{"compound": "RbNdS2", "space_group": "R-3m", "method": "PET-OMat-S (machine-learned potential)", "volume per atom [Å^3/atom]": 29.8, "experiment": "volume = 29.06 Å³/atom (293 K, diffraction)"}
{"compound": "rhombohedral MgZn2WO6", "space_group": "R3", "system": "300 K", "method": "r2SCAN meta-GGA", "median free path ℓ of the phonons that carry heat [nm]": 22, "median vg of heat-carrying phonons [km/s]": 3.1, "median phonon scattering time for heat-carrying modes [ps]": 8.6}
{"compound": "TbBiBr6", "space_group": "C2", "method": "r2SCAN+rVV10", "Tb–Br nearest-neighbor distance [angstrom]": 2.81, "Bi–Br nearest-neighbor distance [angstrom]": 2.87}
{"compound": "rhombohedral LaY3Au4", "space_group": "R-3m", "method": "r2SCAN meta-GGA", "La 5d PDOS at EF (states/eV/La atom)": 0.85, "La 4f PDOS at EF (states/eV/La atom)": 0.091, "Y 4d PDOS at EF (states/eV/Y atom)": 0.56, "Au 5d PDOS at EF (states/eV/Au atom)": 0.068}
{"compound": "orthorhombic LaAt3", "space_group": "Cmcm", "system": "2D slab, thickness 1 layer", "method": "r2SCAN+D4", "calculated bandgap [eV]": 2.18}
{"compound": "tetragonal LaCo2Ge2", "space_group": "I4/mmm", "system": "(103) surface, terminated by Co over Ge", "method": "r2SCAN meta-GGA", "on-site magnetic moment μ of the outermost Co atoms [μB]": 1.71}
{"compound": "orthorhombic NiSc6S4", "space_group": "Cmcm", "method": "r2SCAN meta-GGA", "imaginary part of the interband dielectric function at 3 eV": 6.4, "imaginary part of the interband dielectric function at 5 eV": 5.4}
{"compound": "orthorhombic MgFeAl2Cr2O8", "space_group": "Imm2", "method": "r2SCAN meta-GGA", "maximum local magnetic moment [μB]": 3.23, "magnetization [T]": 0.00, "ferromagnetic stabilization energy relative to the lowest competing magnetic order [meV per magnetic atom]": -37}
{"compound": "Sc4FeTe", "space_group": "C2/c", "system": "(001) surface, 5.1 Å film", "method": "optPBE-vdW", "E_vac − EF [eV]": 3.41}
{"compound": "rhombohedral Ac2IrBr", "space_group": "R-3m", "method": "r2SCAN+rVV10", "unscreened Drude ħω_p [eV]": 2.35, "minimum unscreened ħω_p over polarizations [eV]": 0.93, "energy of the lowest plasmon mode [eV]": 11.97, "solar-weighted absorptance of an optically thick sample [%]": 59, "visible light transmittance of a 10 nm film [%]": 52, "hyperbolic spectral bandwidth Δ(ħω) [eV]": 0.00}
{"compound": "orthorhombic Ag2CdGeS4", "space_group": "Pna2_1", "system": "(110) surface, terminated by CdGeS2 over AgCdS, from the bulk band edges", "method": "HSE06 hybrid DFT", "surface IP [eV]": 6.64}
{"compound": "monoclinic YSc3Se6", "space_group": "P2_1/m", "system": "Sc-site Mn, reduced coordinates (0.71, 0.25, 0.98), position 2e", "method": "r2SCAN with HSE06 band edges", "(+/0) thermodynamic transition level above the valence band edge [eV]": 0.19, "(+/0) thermodynamic transition level below the conduction band edge [eV]": 0.98}